| compound | space group | case | theory | remark | result | expt. |
|---|---|---|---|---|---|---|
| Te2Se4 | P-1, no. 2 | - | hybrid DFT (HSE06) | - | calculated direct band gap 1.52 eV; calculated SOC-corrected band gap 1.27 eV | - |
| Gd4TiO4Se4 | C2/m, no. 12 | - | DFT (r2SCAN) | has imaginary modes; without LO-TO splitting | ω_max(Γ) 618 cm^-1 | - |
| GaAl3N4 | Cm | - | r2SCAN+D3(BJ) | - | calculated electronic band gap 4.12 eV | Al0.75Ga0.25N (alloy, wurtzite, P63mc): band gap 5.25 eV (film, 300 K, deep-UV photoluminescence) |
| Sc3CuZn2 | P4/mmm, no. 123 | - | DFT (r2SCAN) | - | g(EF) 0.67 per eV per atom | - |
| Ga3Al5N4P4 | Pm, no. 6 | V_Ga^× defect (next to 3 N), relative to the pure elements, supercell of 32 atoms | vdW-DF3-opt2 | doubtful: it includes the strain energy of another functional's geometry | E_f 3.49 eV | - |
| YHBrI | R3m, no. 160 | ultrathin sheet, 2-layer slab | HSE06+D3 | - | cleaving energy 0.17 J/m2 | - |
| InSnTe3 | C2/m, no. 12 | - | r2SCAN+rVV10 | - | electronic density of states N(EF) with SO coupling 0.29 per eV per atom | - |
| L12 Ni3Si | - | Mg_Ni defect, sublattice concentration 1/24 | hybrid DFT (HSE06) | - | D(E) averaged from about 0.4 eV below to about 0.4 eV above EF 0.237 states/eV per atom | - |
| SnPt3S8 | P2/m | - | HSE12s | - | calculated smallest direct gap 2.187 eV; directionally averaged hole effective mass (harmonic mean) 1.305 m0 | - |
| Ba2SeS | R-3m, no. 166 | V_Se defect | r2SCAN+rVV10 with HSE06 band edges | further charges may be stable | full width at half maximum of the emission band at room temperature for hole capture at charge +1 0.43 eV | - |
| WO3 | Cmcm, no. 63 | - | DFT (r2SCAN) | - | energy separation ΔE to the next valence band 0.00 eV | - |
| Mg3MoN4 | Pmn21 | interstitial N | r2SCAN with HSE06 band edges | further charges may be stable | (+3/+2) defect level below the bottom of the conduction band 4.00 eV; (+2/+1) defect level above the top of the valence band 0.64 eV; (+2/+1) defect level below the bottom of the conduction band 3.61 eV; (+1/0) defect level above the top of the valence band 1.45 eV; (+1/0) defect level below the bottom of the conduction band 2.80 eV | - |